Simulation summary

Compound; Symmetry; System; Theory; Remark; Result; experiment
Pb8Ti7SiO24; Pm-3m; -; HSE06; -; net magnetization 0.0 μB per atom; -
NaBi2USe6; R3; -; r2SCAN+rVV10; -; "mean Bader basin volume V_Bader of Na 9.3 Å3; mean Bader basin volume V_Bader of Bi 24.6 Å3; mean Bader basin volume V_Bader of U 19.8 Å3; mean Bader basin volume V_Bader of Se 35.9 Å3"; -
Ra2B5O9I; Pnn2; point defect K_Ra, site 4c at 0.22 0.55 0.15, in the growth that favours it most; r2SCAN with HSE06 band edges; further charges may be stable; ΔH_f (E_F = E_VBM + E_g/2) 0.67 eV; -
MnFe2SnC; C2/m; -; r2SCAN; -; average volume per atom 13 Å³/atom; -
Nb2Mo; I4/mmm; -; r2SCAN; -; "intensity reflection coefficient at 450 nm 61 %; intensity reflection coefficient at 550 nm 58 %; intensity reflection coefficient at 633 nm 60 %; intensity reflection coefficient at 650 nm 60 %"; -
Cu2ZnGeTeS3; Cm; -; r2SCAN; signs depend on the cell's orientation; "piezoelectric strain constant d31 -0.7 pC/N; piezoelectric strain constant d32 -0.2 pC/N; piezoelectric strain constant d33 1.3 pC/N; piezoelectric strain constant d35 0.2 pC/N"; -
Ba4PuO5; I4; -; HSE06; -; calculated energy gap 0.0 eV; -
C3H12BN; P21/c; -; r2SCAN+rVV10 shifted to the HSE06 gap; -; "refractive index nearly perpendicular to (100) at a wavelength of 589 nm 1.53; index of refraction along b at a wavelength of 589 nm 1.55; refractive index (589 nm, 5° from c) 1.56"; -
SrSn2Te3; P-3m1; -; r2SCAN+rVV10; without LO-TO splitting; top zone-centre optical mode 145 cm⁻¹; -
YGe3; Cmcm; -; PBEsol; -; DOS near E_F (about ±0.4 eV) 0.323 states/eV per atom; -
Ti2TeSe6; C2/m; -; HSE06 with spin–orbit coupling; -; "intrinsic S at T = 300 K along the principal axis with the smallest σ 321 μV K⁻¹; intrinsic S at T = 600 K along the principal axis with the smallest σ 164 μV K⁻¹; intrinsic S at T = 900 K along the principal axis with the smallest σ 142 μV K⁻¹"; -
Ag2CdSnS4; I-42m; Ag on Cd's site; r2SCAN+rVV10 with HSE06 band edges; -; "acceptor ionization energy (-/0) 0.17 eV; (-/0) defect level below the bottom of the conduction band 1.14 eV"; -
Ti3GeO; Cmcm; -; r2SCAN; -; "electron-phonon coupling strength 0.45; relative contribution of the three lowest phonon branches to λ 17 %; superconducting T_c 0.99 K; T_c (anisotropic) 1.2 K; Tc (McMillan) 1.2 K; Tc (Allen-Dynes) 1.2 K"; -
half-Heusler TiNiSn; -; -; r2SCAN; -; "rate of change of the band gap with pressure 4.1 meV/GPa; calculated volume deformation potential of the band gap a_V -0.56 eV; calculated slope of the minimum direct gap vs. ln(V/V_0) -1.88 eV; bulk modulus 137 GPa"; bulk modulus 124.9 GPa
BPAs (As fraction 0.892); F-43m; random-alloy phase; r2SCAN; -; "ΔH_mix 4.2 meV/atom; symmetric Margules parameter W 0.088 eV per shared site; ρ 5.00 g/cm3; excess volume relative to Vegard's law 0.0 %"; -
AlGaSb (Al fraction 0.8125)/InAsSb (Sb fraction 0.3125) interface, (001) orientation, at the in-plane lattice constant of InAs0.6875Sb0.3125; -; -; HSE06 with spin–orbit coupling; -; "conduction band offset ΔE_c (positive if lower in Al0.8125Ga0.1875Sb) -1.288 eV; calculated band gap of Al0.8125Ga0.1875Sb 1.315 eV"; -
Cd3PbSe4; R3m; -; optB88-vdW; -; m_e* 0.19 m₀; -
CaHfN2; R-3m; -; GW (G₀W₀@r2SCAN); -; "calculated smallest valence-to-conduction band separation at the same k-point 2.45 eV; Z factor at the valence band edge 0.76; CBM quasiparticle weight Z 0.81; calculated electronic band gap E_g with SOC included 1.58 eV; calculated direct gap E_g,dir with spin-orbit coupling included 2.36 eV"; -
B2 ScIr; -; -; r2SCAN+D3; -; net magnetization 0.0 μB per atom; -
Sc2AlN3; Cmcm; -; PBEsol; without LO-TO splitting; top zone-centre optical mode 653 cm⁻¹; -
BiSbSe2Te; P3m1; -; GW (G₀W₀@r2SCAN); -; calculated energy gap 0.9 eV; BiSbSe2Te (alloy, R-3m): band gap 0.16 eV (300 K, onset of infrared transmittance)
Cd2Zn2SeTe3; R3m; -; PBEsol0+SOC; -; calculated direct band gap 1.327 eV; -
HfPt9Sn2; P4/mmm; -; r2SCAN; -; "Fermi-level DOS projected onto Hf 5d orbitals (per eV per Hf atom) 0.023; Fermi-level DOS projected onto Pt 5d orbitals (per eV per Pt atom) 0.33; Fermi-level DOS projected onto Sn 5s orbitals (per eV per Sn atom) 0.002; Fermi-level DOS projected onto Sn 5p orbitals (per eV per Sn atom) 0.088"; -
ZrSeSI2; P-1; -; r2SCAN with spin–orbit coupling; -; "valence-band spin splitting Δ_v 0.00 meV; valence-band linear Rashba/Dresselhaus spin-splitting coefficient 0.00 eV Å; conduction-band spin splitting 0.00 meV; SOC-induced spin-splitting parameter α (conduction band) 0.00 eV Å"; -